Calculated properties

When A15 V₃Ir (-1.5% uniaxial strain along [001]) is calculated with SevenNet-0 (machine-learned potential), the average volume per atom is 13.7 Å³ per atom. Experimentally, unstrained V3Ir (Pm-3n) has a volume of 13.70 Å³/atom (diffraction).